Computed values

zinc-blende MgTe / HSE06+D3 / calculated smallest direct gap 3.52 eV / calculated fundamental gap including spin–orbit effects 3.20 eV / theoretical density 3.93 g/cc / formation energy with respect to competing phases 68 meV/atom; vs experiment: band gap 3.6 eV, band gap 3.5 eV (quoted in the Experimental column of Table 1); MgTe (wurtzite, P63mc): density 3.86 g/cm³ (calculated density)